Crystal & Symmetry & Case & measured & Method & Remark & Result \\
\hline
NiGaO$_3$ & P6$_3$/mmc, hexagonal & +1% biaxial strain in the (11-20) plane & - & rev-vdW-DF2 & - & density of states within about 0.2 eV of the Fermi level 0.263 states/eV per atom; spin polarisation near the Fermi level 98.74 %; largest spin moment on one atom 0.751 μB \\
Ba$_8$Ni$_6$N$_7$ & C2/c, monoclinic & - & - & r²SCAN & - & electrons per atom (filled shells, Ba 5p) 6.0; band centre from the valence band top (filled shells, Ba 5p) -13.71 eV; electrons per atom (filled shells, Ni 3d) 8.7; band centre from the valence band top (filled shells, Ni 3d) -2.24 eV; electrons per atom (filled shells, N 2p) 4.5; band centre from the valence band top (filled shells, N 2p) -3.48 eV \\
BeSiN2 & Pca21 & - & - & HSE06@PBE & - & calculated band gap 6.10 eV \\
MnP$_2$O$_7$ & P-1, triclinic & - & - & r2SCAN+U & - & mean Bader charge (Mn) 2.17 e; mean Bader charge (P) 3.91 e; mean Bader charge (O) -1.43 e \\
Gd2S3-type Y$_2$O$_3$ & Pnma, orthorhombic & N$_{\mathrm{O}}$ center, site 4c at 0.13 0.25 0.78, in the growth that favours it most & - & r2SCAN with HSE06 band edges & - & formation energy with Fermi level in mid gap 1.78 eV \\
KCoP$_3$O$_9$ & P-6c2, hexagonal & - & - & r2SCAN+U and HSE06 & signs depend on the cell's orientation & piezoelectric stress coefficient (e22) -0.05 C/m² \\
Y2Ni & Pnma & spin-orbit: if heavy & - & linear response in r2SCAN & - & electron-phonon coupling λ 0.611 \\
PuCl$_2$F$_2$ & Cmmm, orthorhombic & - & - & r2SCAN+rVV10 & - & mean Bader basin volume (Pu) 17.8 Å³; mean Bader basin volume (Cl) 28.4 Å³; mean Bader basin volume (F) 16.5 Å³ \\
Cu$_2$AlSnSe$_4$ & I-42m, tetragonal & - & - & r²SCAN & - & Poisson ratio 0.41; density 5.13 g/cm³; hydrostatic bulk modulus 60.2 GPa \\
Y$_2$O(CN$_2$)$_2$ & C2/c, monoclinic & - & - & r²SCAN & - & rms displacement along one axis at 0 K (Y) 0.036 Å; rms displacement along one axis at 0 K (C) 0.055 Å; rms displacement along one axis at 0 K (O) 0.054 Å; rms displacement along one axis at 0 K (N) 0.060 Å \\
CaZn$_2$As$_2$ & P-3m1, trigonal & As$_{\mathrm{i}}$ center & - & r2SCAN with HSE06 band edges & - & zero phonon line (electron capture at charge 0) 1.02 eV; relaxation energy (electron capture at charge 0) 0.24 eV; mean phonon energy (electron capture at charge 0) 25 meV; lower bound on the Huang Rhys factor (electron capture at charge 0) 9.7; classical barrier to nonradiative capture (electron capture at charge 0) 0.63 eV; emission peak if radiative (electron capture at charge 0) 0.78 eV \\
GaAl$_3$P$_3$N & Pmm2, orthorhombic & - & - & GFN1-xTB (tight binding) & - & lowest optical phonon at the zone centre (negative if imaginary) 85.66 cm⁻¹ \\
MoPd$_9$Au$_2$ & P4/mmm, tetragonal & - & - & r²SCAN & metallic, and in good metals electrons carry most of the heat & bulk over shear modulus 3.32; longitudinal sound speed 4.46 km/s; transverse sound speed 2.07 km/s; mean sound speed 2.33 km/s; Debye temperature 279 K; minimum lattice thermal conductivity 0.77 W/(m K) \\
Cu$_2$GeTe$_3$ & Imm2, orthorhombic & +0.5% uniaxial strain along [001] & - & HSE06 & - & calculated band gap 0.00 eV \\
In$_3$Ga$_4$As$_7$ & R3m, rhombohedral & - & - & r²SCAN & without LO-TO splitting & highest zone-center phonon frequency 272 cm⁻¹ \\
BaAg2S2 & P-3m1 & La on Ba's site & - & DD-RSH-CAM & - & transition level above valence band (+1/0) 2.40 eV; transition level below conduction band (+1/0) 0.01 eV \\
Hf2TaC2N & P3m1 & (11-20) surface, 9.6 Å film & - & PBEsol & - & surface energy 3.41 J/m² \\
RhCuZn6 & Pmm2 & - & - & r²SCAN & - & field gradient Vzz (Rh) -1.60 ×10²¹ V/m²; field gradient's asymmetry (Rh) 0.93; field gradient Vzz (Cu) 1.22 ×10²¹ V/m²; field gradient's asymmetry (Cu) 0.79; quadrupole coupling size (Cu) 6.49 MHz; highest NQR line (Cu) 3.56 MHz \\
Nb2NiSe2S4 & C2/m & - & - & r2SCAN+rVV10 & has imaginary modes; without LO-TO splitting & highest zone-center phonon frequency 401 cm⁻¹ \\
ScGe$_2$ & Cmcm, orthorhombic & -2.4% biaxial strain in the (001) plane & unstrained ScGe2 (Cmcm): band gap 0 eV (a metal, no gap) & HSE06 & - & calculated band gap 0.00 eV \\
CuO & P42/mmc & - & - & HSE06 & - & lowest optical phonon at the zone centre (negative if imaginary) 177.2 cm⁻¹ \\
half-Heusler ErPtBi & - & - & - & r²SCAN & - & net magnetic moment 0.97 μB per atom \\
Ga$_3$AlN$_4$ & Cm, monoclinic & N$_{\mathrm{i}}$ center & - & r2SCAN with HSE06 band edges & - & zero phonon line (hole capture at charge 0) 2.10 eV; relaxation energy (hole capture at charge 0) 1.03 eV; emission peak if radiative (hole capture at charge 0) 1.07 eV; emission width at 300 K (hole capture at charge 0) 0.72 eV \\
Y$_2$ScAg$_3$O$_6$ & C2/m, monoclinic & - & - & DD-r2SCANH & - & calculated band gap 4.37 eV \\